Calculated properties

[r2SCAN] B₂Fe₆P [Immm]: magnetisation = 1.77 T, spin polarisation at Fermi level = -33 %
[rev-vdW-DF2] AgBiTe₂ [R3̄m]: volume = 29 Å³/atom; vs experiment: AgBiTe2 (P-3m1): volume 29.89 Å³/atom (diffraction)